compound, space group, system, functional, remark, result, measured
LiZnSb, F-43m, -, r²SCAN, -, energy above competing phases 10 meV/atom, -
AuCuAl₂, P2/m, -, GGA-PBE, -, density of states within about 0.2 eV of the Fermi level 0.319 states/eV per atom; mean Fermi velocity 9.256 10⁵ m/s; shear modulus (Hill average) 27.53 GPa; Young's modulus (Hill average) 75.99 GPa; Poisson's ratio (Hill average) 0.380; longitudinal speed of sound in a polycrystal 4.112 km/s, -
GeSi₃, R-3m, -, revTPSS, -, volume 22.0 Å³/atom, -
Li₃CoF₅, P3, -, r2SCAN+U, -, theoretical band gap 3.95 eV, -
graphite (C), P63/mmc, "Li substituting for C (site 1 of 2), 2.08% Li", r2SCAN+rVV10, doubtful: the cell's symmetry or starting geometry may have kept it from a lower structure, lattice constant a 2.483 Å; lattice constant c 6.640 Å; mean distance from the doped site to its 3 nearest neighbours 1.698 Å; change in volume per atom 1.644 %, -
w-boron nitride, -, -, GGA-PBE, -, volume 6.0 Å³/atom, BN (F-43m): volume = 5.91 Å³/atom (diffraction)
K2NiF4-type Sr₂FeO₄, -, -, r2SCAN+rVV10, the magnetic order is undecided, largest atomic moment 3.11 μB; magnetisation 0.49 T; size of the spin polarisation at Fermi level 34 %; lead of parallel spins over the best other order 1 meV per magnetic atom, "ordered moment = 2.65 μB (for Fe, 1.8 K, neutron powder diffraction)"
InGaSbAs (11-20) surface, R3m, 8.8 Å thick film, GGA-PBE, -, theoretical band gap 0.72 eV, -